First-principles data

| Crystal | Space group | System | Functional | Volume [A^3/atom] | lab value |
|---|---|---|---|---|---|
| NaCu4S4 | P2/m | - | r2SCAN meta-GGA | 18.6 | - |
| HgZnI4 | I-4 | - | vdW-DF-cx | 37.8 | - |
| KTcAs | P4/nmm | - | r2SCAN meta-GGA | 29.1 | - |
| BaPdP2 | Cmcm | - | DFT (PBE) | 26.8 | - |
| NH4BF4 | F-43m | - | r²SCAN+rVV10 | 9.3 | NH4BF4 (Pnma): volume = 9.38 Å³/atom (diffraction) |
| LiAsF6 (lithium hexafluoroarsenate(V)) | R-3 | +1% biaxial strain in the (10-10) plane | CHGNet 0.3.0+D3(BJ) (machine-learned potential) | 11.8 | - |
| Rb4IF3 | Pm-3m | - | DFT-LDA | 30.2 | - |
| rock-salt caesium fluoride | - | - | DFT (PBE) | 28.5 | volume = 27.11 Å³/atom (diffraction) |